compound  space group  system  functional  remark  result  observed
RuP3  P-1  hydrogen interstitial  DFT-HSE06  -  (1+/1−) defect level above the top of the valence band 1.64 eV; (1+/1−) defect level below the bottom of the conduction band 0.29 eV  -
Hg2TeO3 (mercury(I) tellurite)  Pma2  -  r2SCAN+rVV10  -  electron effective mass mn* (density of states) 0.64 m_e; effective DOS Nc (T = 300 K) 1.3e+19 per cm³; energy separation to the next conduction band 0.19 eV; hole effective mass 0.86 m_e; m*_DOS,h 1.1 m_e; effective density of states in the valence band at 300 K 3.1e+19 per cm³  -
In2BiS  R-3m  -  DFT-r2SCAN  -  density of states within about 0.2 eV of the Fermi energy 0.408 states/eV per atom  -
NiGa2S4 (nickel gallium sulfide)  C2  -  DFT-HSE06  -  theoretical band gap 2.24 eV  NiGa2S4 (P-3m1): band gap = 1.6 eV (0 K, indirect absorption edge against temperature)
Cs2ScInF6  Fm-3m  -  DFT-HSE06  -  theoretical min. direct gap 5.22 eV; theoretical band-gap energy (incl. SOC) 4.92 eV  -
Li2In3SbO8  R-3m  -  DFT-HSE06  -  theoretical band gap 3.69 eV  -
Ta3Cr3N(110) surface  Fd-3m  -  DFT-r2SCAN  -  surface energy σ 2.83 J m⁻²  -
Cu2ZnO4  Fd-3m  -  GW (G0W0 from r2SCAN)  -  magnitude of the valence-band-edge exchange splitting 0.56 eV; abs(E_CBM↑ − E_CBM↓) 2.72 eV; VBM quasiparticle weight Z 0.68; quasi-particle pole strength at the conduction band bottom 0.67  -
stannite CuZn2GaSe4  -  valence-band holes  HSE06 + SOC  -  Seebeck coefficient α for a doping density of 1e+18/cm³ at 300 K 483 μV/K; Seebeck coefficient α for a doping density of 1e+19/cm³ at 300 K 294 μV/K; Seebeck coefficient α for a doping density of 1e+20/cm³ at 300 K 139 μV/K; Seebeck coefficient α for a doping density of 1e+21/cm³ at 300 K 55 μV/K  -
Pt3AgCu4  Pmm2  -3% uniaxial strain along [010]  DFT-PBEsol  doubtful  elastic strain energy 2.456 meV atom⁻¹  -
BaCu2Al3  Cmcm  -  DFT-r2SCAN  -  mean imaginary part of the interband dielectric function from 800 to 2500 nm 30  -
ZrO2 (zirconia)  -  palladium interstitial migration, monoclinic, q = 0  RPA+ on r2SCAN's orbitals  this method missed its lab check  barrier height for (1 0 0) in-plane migration 2.49 eV  -
Ba2AuCu  Fm-3m  on the lattice of Ca2AuCu  AM05  -  wavenumber of the lowest-lying optical phonon at the Brillouin zone centre (negative if imaginary) 84.55 cm^-1  -
Li8As2Se  Immm  -  r2SCAN shifted to the HSE06 gap  -  index of refraction for a-polarized light (589 nm) 2.68; index of refraction along b at a wavelength of 589 nm 2.81; refractive index along the c axis at 589 nm 2.74  -
Tl3Sr2BiO8  R3m  -  r2SCAN shifted to the HSE06 gap  -  no(589 nm) 2.38; refractive index along the c axis at 589 nm 2.41  -
MgAg3Al  P21/c  -  DFT-r2SCAN  -  formation energy -0.11 eV/atom  -